Calculated properties

crystal & space group & case & method & remark & result & experiment \\
\hline
cubic magnesium cadmium telluride (Mg$_{3}$CdTe$_{4}$) & P$\bar{4}$3m & - & PBEsol & - & ε$_{∞}$ (isotropic average) 6.247; directionally averaged long-wavelength refractive index 2.499; n$_{e}$ − n$_{o}$ 0.000 & - \\
Tl3Ac2PuSe6 & C2/m & - & r2SCAN+rVV10 & - & enthalpy of formation -1.55 eV per atom & - \\
triclinic C$_{4}$H$_{8}$N$_{2}$O$_{2}$Se & P$\bar{1}$ & - & HSE06+D3 & - & volume 9.9 Å3/atom & - \\
Zn3O(SO4)2 & P21/m & holes & r2SCAN+SOC & - & thermopower S with 1e+18 carriers/cm³ at 600 K 700 μV K⁻¹; thermopower S with 1e+19 carriers/cm³ at 600 K 502 μV K⁻¹; thermopower S with 1e+20 carriers/cm³ at 600 K 305 μV K⁻¹; thermopower S with 1e+21 carriers/cm³ at 600 K 118 μV K⁻¹ & - \\
hexagonal strontium gallium phosphide (SrGa$_{2}$P$_{2}$) & P6$_{3}$/mmc & same cell size and shape as SrAl$_{2}$P$_{2}$ & PBEsol & doubtful: the gap is so narrow that the bands may be crossed or inverted & calculated energy band gap 0.09 eV & - \\
tetragonal barium strontium copper oxide (Ba$_{2}$SrCu$_{3}$O$_{6}$) & P4/mmm & - & HSE06 & - & max. abs. magnetic moment per Cu atom (within atomic spheres) 0.57 μB; max. abs. magnetic moment per O atom (within atomic spheres) 0.18 μB & - \\
trigonal Zr$_{4}$In$_{2}$CP & P$\bar{3}$m1 & - & r2SCAN & metallic, and in good metals electrons carry most of the heat & B/G 1.62; v$_{l}$ 5.59 km/s; transverse elastic wave velocity v$_{t}$ 3.25 km/s; Debye velocity 3.61 km/s; T$_{D}$ 397 K; κ$_{ph}$,min 0.92 W/m·K & - \\
β-Li$_{5}$AlO$_{4}$ & - & - & r2SCAN & - & effective mass of electrons 0.59 m_e & - \\
monoclinic Ga$_{2}$O$_{3}$ & - & magnesium–aluminum defect pair (Mg$_\text{Ga}$–Al$_\text{Ga}$) & PBE0 & - & E$_{bind}$ for (Al$_\text{Ga}$-Mg$_\text{Ga}$) (q = +1) formed from Al$_\text{Ga}$ (q = 0) + Mg$_\text{Ga}$ (q = +1) (positive means attraction) 0.18 eV; E$_{bind}$ for (Al$_\text{Ga}$-Mg$_\text{Ga}$) (q = 0) formed from Al$_\text{Ga}$ (q = 0) + Mg$_\text{Ga}$ (q = 0) (positive means attraction) 0.06 eV; E$_{bind}$ for (Al$_\text{Ga}$-Mg$_\text{Ga}$) (q = -1) formed from Al$_\text{Ga}$ (q = 0) + Mg$_\text{Ga}$ (q = -1) (positive means attraction) 0.02 eV & - \\
trigonal BiGaTeO$_{6}$ & P312 & gallium-site chromium, in the growth limit that most favours this defect & r2SCAN with HSE06 band edges & further charges may be stable & formation energy at the VBM for charge state +3 -1.15 eV; formation energy at the VBM for charge state +2 -1.34 eV; formation energy at the VBM for charge state +1 -1.05 eV; formation energy at the VBM for charge state -1 3.18 eV; formation energy at the VBM for charge state -2 6.00 eV & - \\
B2 ScPd & - & - & PBEsol & - & enthalpy of formation -0.90 eV per atom & formation enthalpy = -178.6 kJ/mol (powder, direct synthesis calorimetry) \\
orthorhombic potassium copper sulfide (KCuS) & Pnma & hydrogen interstitial & r2SCAN+rVV10 with HSE06 band edges & - & number of unpaired electrons per defect of charge +1 0.00; number of unpaired electrons per defect of charge 0 1; number of unpaired electrons per defect of charge -1 0.00 & - \\
monoclinic GeSi & C2/m & for T = 300 K & r2SCAN & - & percentage ratio of third-order to harmonic forces under classical thermal sampling 15; % of heat-carrying phonon scattering from 4ph processes 5; percentage of lattice thermal conductivity from wave-like tunnelling 0.00 & - \\
orthorhombic Mg-In-Al compound MgInAl & Imma & - & r2SCAN & - & volume 22.3 Å3/atom & - \\
Na$_{3}$PaF$_{8}$(110)/Cu$_{2}$SnS$_{3}$(010) & - & - & r2SCAN+rVV10 & - & work of separation 0.49 J/m^2; minimum interfacial distance 2.03 angstrom; potential step due to the interface dipole -0.91 eV & - \\
monoclinic KHfS$_{2}$F & P2$_{1}$/m & hafnium-site vanadium & r2SCAN with HSE06 band edges & - & ε(1+/0) − E$_{v}$ 0.79 eV; E$_{c}$ − ε(1+/0) 1.96 eV; ε(0/1−) − E$_{v}$ 1.45 eV; E$_{c}$ − ε(0/1−) 1.30 eV; ε(1−/2−) − E$_{v}$ 2.71 eV & - \\